DFT results

formula & symmetry & functional & result & expt. \\
\hline
CeRh2Si2 & I4/mmm & r²SCAN & shear modulus G 93.0 GPa; Young's modulus of elasticity 228 GPa; Poisson's ratio ν 0.22; crystal density 7.91 g cm⁻³; hydrostatic bulk modulus 137 GPa; universal anisotropy 0.33 & bulk modulus = 139 GPa (295 K, X-ray powder diffraction to 13 GPa) \\
R8 Sn & R-3 & GGA-PBEsol & shear modulus G 19 GPa; Young's modulus of elasticity 48 GPa & Sn (I41/amd): shear modulus = 20.8 GPa, Young's modulus = 55 GPa (298 K) \\
SrZnGaAl$_2$ & I4mm & r²SCAN & shear modulus G 54.1 GPa; Young's modulus of elasticity 127 GPa; Poisson's ratio ν 0.17; crystal density 4.49 g cm⁻³; hydrostatic bulk modulus 63.9 GPa; universal anisotropy 0.10 & - \\
BaSrPtGe & R3m & r2SCAN+rVV10 & shear modulus G 8.9 GPa; Young's modulus of elasticity 23.6 GPa; Poisson's ratio ν 0.33; crystal density 5.74 g cm⁻³; hydrostatic bulk modulus 19.9 GPa; universal anisotropy 6.3 & - \\
Mg$_4$Pt$_2$AlGe & P$\bar{6}$m2 & r²SCAN & shear modulus G 61.6 GPa; Young's modulus of elasticity 153 GPa; Poisson's ratio ν 0.24; crystal density 6.91 g cm⁻³; hydrostatic bulk modulus 96.4 GPa; universal anisotropy 0.24 & - \\
C$_8$HCsN$_4$O$_2$ & P$\bar{1}$ & r2SCAN+rVV10 & shear modulus G 5.4 GPa; Young's modulus of elasticity 14.5 GPa; Poisson's ratio ν 0.35; crystal density 2.33 g cm⁻³; hydrostatic bulk modulus 14.9 GPa; universal anisotropy 13 & - \\
Mg2VWO6 & P21/c & r2SCAN+U & shear modulus G 94.4 GPa; Young's modulus of elasticity 242 GPa; Poisson's ratio ν 0.28; crystal density 6.15 g cm⁻³; hydrostatic bulk modulus 185 GPa; universal anisotropy 0.18 & - \\
CeRh$_6$Ge$_4$ & P$\bar{6}$m2 & r²SCAN & shear modulus G 81.6 GPa; Young's modulus of elasticity 214 GPa; Poisson's ratio ν 0.31; crystal density 10.2 g cm⁻³; hydrostatic bulk modulus 189 GPa; universal anisotropy 0.09 & - \\